Computed values

Crystal & Space group & Case & expt. & Method & Remark & Result \\
\hline
NbFeSi & Pnma, no. 62 & - & - & r2SCAN & - & maximum local magnetic moment 2.35 Bohr magnetons; saturation magnetisation μ_0M_s 0.00 T; abs(P(E$_F$)) 0.0 %; E(lowest non-FM order) − E(FM) -66 meV per magnetic atom \\
SrY$_2$Se$_4$ & P2/m, no. 10 & - & SrY2Se4 (CaFe2O4 type, Pnma): density 5 g/cm³ (X-ray density) & HSEsol & - & computed smallest valence-to-conduction band separation at the same k-point 1.93 eV; D$_{calc}$ 4.69 g cm⁻³; formation energy ΔE$_{cp}$ relative to the most competing phases 31 meV atom⁻¹ \\
B3NP2 & Imm2 & - & - & PBEsol & - & frequency of the lowest Γ-point optical mode (negative values denote imaginary frequencies) 286.5 cm⁻¹ \\
Sr$_3$NBi & Pm$\bar{3}$m, no. 221 & - & - & PBEsol & - & average volume per atom 28 A^3/atom \\
CoPtF$_6$ & R$\bar{3}$, no. 148 & - & - & PBE & - & maximum local magnetic moment 2.54 Bohr magnetons; saturation magnetisation μ_0M_s 0.33 T; E(lowest non-FM order) − E(FM) 4 meV per magnetic atom \\
Ca5Cu2S4 & R-3m & - & - & r2SCAN & - & formation energy from the elements -1.8 eV per atom \\
BaPbBr$_4$ & C2/c, no. 15 & - & - & r²SCAN+rVV10 & - & formation energy from the elements -1.8 eV per atom \\
TlCu$_2$S$_2$ & I4/mmm, no. 139 & - & - & r²SCAN+rVV10, for the best-conducting or the mean polarisation & - & lowest plasmon resonance energy (max-conductivity or avg. polarization) 1.34 eV \\
Cs$_3$AgTe$_2$ & Cmcm, no. 63 & - & - & HSE06 & - & computed smallest valence-to-conduction band separation at the same k-point 1.85 eV \\
Na$_2$Ni$_{12}$As$_7$ & P$\bar{6}$, no. 174 & double counting: fixed, kelvin: 600 & - & PBEsol+DMFT at 600 K with a fixed double counting, paramagnetic & - & band gap of the paramagnetic state from DMFT 0.0 eV; m*/m$_{DFT}$ from DMFT 1.3; DMFT-calculated electronic heat capacity coefficient per f.u. 33.3 mJ/(mol K²); maximum persistent local magnetic moment along one axis in the paramagnetic state (DMFT) 0.1 Bohr magnetons; largest unscreened (instantaneous) local moment along one axis within DMFT 1.01 Bohr magnetons \\
Li$_2$MgSnSe$_4$ & Pmn2$_1$, no. 31 & - & band gap 2.62 eV (orthorhombic diamond-like, powder, 300 K, UV-vis-NIR diffuse reflectance) & HSE06 & - & computed band gap 2.6 eV \\
Ga$_2$SeS$_2$ & Imm2, no. 44 & - & - & r²SCAN+rVV10 & - & magnetic moment 0.0 μB per atom \\
ordered In$_{0.5}$Ga$_{0.5}$Se & - & nanosheet & - & PBE & doubtful & IP 5.8 eV \\
GaTe & - & sheet, two layers, turned 180°, Te over Ga & - & MACE-MPA-0+D3(BJ) (machine-learned potential) & - & interlayer binding energy of the bilayer 0.281 J/m^2 \\
KTaN$_2$ & I$\bar{4}$2d, no. 122 & - & KTaN2 (Pbca): band gap 2.5 eV (powder, diffuse reflectance) & HSE06 & - & computed smallest valence-to-conduction band separation at the same k-point 3.68 eV \\
Na$_2$S$_4$O$_6$·2H$_2$O & C2, no. 5 & - & - & HSE06 & - & computed smallest valence-to-conduction band separation at the same k-point 4.94 eV \\
W$_2$ReTe$_3$ & Pm, no. 6 & - & - & r²SCAN+rVV10 & - & magnetic moment 0.0 μB per atom \\
Li$_6$NiCo$_2$O$_6$F$_3$ & P2$_1$/c, no. 14 & - & - & r²SCAN+U & - & maximum local magnetic moment 0.97 Bohr magnetons; saturation magnetisation μ_0M_s 0.00 T; E(lowest non-FM order) − E(FM) -5 meV per magnetic atom \\
NaNbO$_2$ & P6$_3$/mmc, no. 194 & interstitial H atom (H$_{i}$) & - & r²SCAN, against HSE06's band edges & - & deepest defect level measured from the nearest band edge 0.97 eV; donor ionization energy 0.97 eV; acceptor level of interstitial hydrogen above the valence-band maximum 1.62 eV \\
Ga$_3$BP$_4$ & P$\bar{4}$3m, no. 215 & - & - & PET-MAD-S 1.6 (machine-learned potential) & - & average volume per atom 18 A^3/atom \\
LiCl & P63mc & - & LiCl (Fm-3m): static permittivity 11.05 (static) & r2SCAN & - & static dielectric constant ε$_0$ 4 \\
Ca2ScRuO6 & P1 & - & - & r2SCAN & - & computed smallest valence-to-conduction band separation at the same k-point 1.17 eV \\
LiFeP & P4/nmm, no. 129 & - & - & r²SCAN+rVV10 & - & maximum local magnetic moment 2.32 Bohr magnetons; saturation magnetisation μ_0M_s 0.00 T; abs(P(E$_F$)) 0.0 %; E(lowest non-FM order) − E(FM) -151 meV per magnetic atom \\
Cs$_4$AgF$_5$ & I4, no. 79 & - & - & r2SCAN & - & average volume per atom 24 A^3/atom \\
BaNiGe & Pnma, no. 62 & - & - & r2SCAN & - & formation energy from the elements -0.5 eV per atom \\
VNbCN & P3m1, no. 156 & - & - & PBEsol & - & ρ × λ (directional average) 9.748 10⁻¹⁶ Ω m²; (ρλ)_ab 9.871 10⁻¹⁶ Ω m²; product of resistivity and electron mean free path along the c direction 9.511 10⁻¹⁶ Ω m²; polycrystalline Poisson's ratio ν (Hill average) 0.288; polycrystalline longitudinal sound velocity 8.534 km s⁻¹; polycrystalline transverse sound velocity 4.654 km s⁻¹ \\
B$_2$AsSb & P3m1, no. 156 & -1.6% biaxial strain parallel to (0001) & - & PW91 & - & average volume per atom 16 A^3/atom \\
fcc Ni & - & - & ordered moment 0.62 μB (for Ni, neutron scattering), shear modulus 79.3 GPa (polycrystal), Young's modulus 200 GPa (fcc) & LDA & - & DOS within ~0.2 eV of E$_F$ 1.625 states/eV per atom; average Fermi velocity 2.909 10⁵ m/s; degree of spin polarisation around E$_F$ -79.30 %; maximum local spin moment 0.639 Bohr magnetons; shear modulus (VRH average) 108.1 GPa; polycrystalline Young's modulus (Hill) 283.7 GPa \\
KBO$_2$ & Fd$\bar{3}$m, no. 227 & - & KBO2 (R-3c): volume 14.37 Å³/atom (diffraction) & r2SCAN & - & average volume per atom 10 A^3/atom \\
PbBiAs & P3m1, no. 156 & - & - & r²SCAN+rVV10 & - & magnetic moment 0.0 μB per atom \\
B1 SrS & - & - & - & PBEsol on HSE06 bands + spin-orbit coupling & - & spherically averaged electron mobility μ$_n$ (300 K) 55.32 cm²/(V s); electron mobility along the stress direction at 300 K 55.32 cm²/(V s); mean transverse electron mobility (⊥ to the loading axis, 300 K) 55.32 cm²/(V s) \\
RbGeSiH & Pmn21 & - & - & derived from G0W0@r²SCAN (with r²SCAN's spin-orbit coupling added) & - & computed absolute difference between the G0W0+SOC band gap and 1.7 eV 0.23 eV \\